AgTi₂ (space group I4/mmm, #139), uniaxial strain ∥ [001]: -1% / GGA-PBEsol / wavenumber of the lowest-lying optical phonon at the Brillouin zone centre (negative if imaginary) 133.9 cm-1
Tl₃O₂H (space group C2/m, #12) / r2SCAN+rVV10 / hull distance 62 meV per atom / cohesive energy E_c 3.24 eV per atom / mass density 8.67 g/cm³ / SOC-corrected formation energy -0.665 eV per atom
PtYb₂Ge₆ (space group Amm2, #38) / r²SCAN / calculated bandgap energy 0.00 eV
CaFe2S4 (space group I4/m) / HSE (remark: without LO-TO splitting) / top zone-centre optical mode 393 cm-1
YInMo3O8 (space group R-3m) / r2SCAN+rVV10 / elastic shear modulus 39.2 GPa / E 96.7 GPa
orthorhombic Ba₂SiO₄ (space group Pnma, #62) / r2SCAN0 / V/N 15.8 Å³ per atom [experiment: volume = 15.84 Å³/atom (diffraction)]
CrBaO₄ (space group I4₁/a, #88) / r²SCAN / VB1–VB2 splitting 0.02 eV
AlGaPd₂Ba (space group P4/nmm, #129) / r²SCAN / ΔH_f -0.70 eV per atom
MoTaCN (space group Pmn2₁, #31) / GGA-PBEsol / elastic-constant Debye temperature T_D 609.7 K
Cu2ZnO4 (space group Fd-3m), (311) surface, ending in Cu over 3 O, from the bulk band edges / HSE / surface EA 5.26 eV
Zr₃AsTe₃ (space group P2₁/m, #11) / GGA-PBEsol / ΔH_f -1.01 eV per atom
InGaZnO4 (space group P2/m), Mg on Zn's site next to a vacancy of Ga, an ordered alloy / HSE / μ_spin(q = -3) 0 μ_B
PdLa₈As₃Te₄ (space group R-3m, #166) / r2SCAN+rVV10 / total spin moment M_spin with spin–orbit coupling (SOC) 1.63 μB per formula unit
Ag(001) on SnO2(110) (rutile structure) / r2SCAN+rVV10 (remark: this method failed a lab check: a work of adhesion's change between two substrates) / interfacial work of separation 1.36 J m-2 / W_ad (capped at 2γ_metal) 1.36 J m-2 / contact angle (CA) 87 °
Ni₄Sr₉Na₂O₁₈ (space group P321, #150) / r²SCAN / elastic shear modulus 64 GPa / E 160 GPa
BaPtCuIn5 (space group Imm2) / r²SCAN / ΔH_f -0.48 eV per atom